DFT results

According to r2SCAN+rVV10 with HSE06 band edges, Pmc21 AlGaN2(100) [wurtzite (11-20)] on Pmc21 InGaN2(010) [wurtzite (10-10)] has a valence-band edge of AlGaN2 above that of InGaN2 of -0.356 eV and a conduction-band edge of AlGaN2 above that of InGaN2 of 2.44 eV.
Measurements on TaS2 (2H, P63/mmc) find a highest zone-centre phonon of 400 cm⁻¹ (Raman spectroscopy). According to rev-vdW-DF2, 1T-tantalum disulfide (remark: without LO-TO splitting) has a highest-frequency Γ mode without LO–TO splitting of 371 cm-1.
At the HSE06 level, Sn7Ge3Si2 in No. 156 shows a volume per atom of 29 Å^3/atom.
According to r2SCAN, cubic spinel zinc germanate has an upper limit of the phonon spectrum of 768 cm-1, an average phonon wavenumber of 354 cm-1, a Debye temperature Θ_D based on the mean phonon frequency ⟨ω⟩ of 679 K, a largest gap in the phonon spectrum of 136 cm-1, a vibrational energy at 0 K of 65.8 meV atom⁻¹ and a constant-volume specific heat (Cv, 298 K) of 0.503 J/(g K).
At the r2SCAN+rVV10 level, amorphous Ga–Ge–Te–Se (11 at.% Ga, 19 at.% Ge, 58 at.% Te and 12 at.% Se) (remark: a learned potential made the glass) shows a harmonic c_V at 500 K of 0.235 J/(g K) and a harmonic c_V at 600 K of 0.236 J/(g K).
According to r2SCAN, Ba5In in C2/m has a partial DOS of Ba 5d states at E_F per eV and Ba atom of 0.76, a partial DOS of In 5s states at E_F per eV and In atom of 0.034 and a partial DOS of In 5p states at E_F per eV and In atom of 0.57.
According to r2SCAN, LaAuZnGe2 in No. 119 has a density ρ of 8.94 g/cm3.
At the r2SCAN+rVV10 level, Y2ScZrBi4 in No. 10 shows a N(E_F) with SOC of 0.40 per eV per atom.
According to PBEsol, the BiSF (111) surface in No. 129 has a surface energy per unit area of 0.4 J m⁻².
At the r2SCAN level, ordered Ta0.5Nb0.5W in No. 225 shows a theoretical E_g of 0.0 eV.
According to r2SCAN+rVV10, HfGe2(010) deposited on SiC(110) [F-43m] has a minimum interfacial distance of 2.05 Å and a dipole potential step across the interface of -0.411 eV.
At the PBEsol with spin–orbit coupling level, Y2RuIrIn in No. 44 shows an electron–phonon coupling constant λ of 0.44, a Σλ_ν/λ for the three lowest phonon branches (ν = 1–3) of 28 %, a superconducting critical temperature T_c of 0.49 K, a T_c (anisotropic) of 0.66 K, a critical temperature T_c estimated with McMillan's equation of 0.56 K and a Tc (Allen-Dynes) of 0.57 K.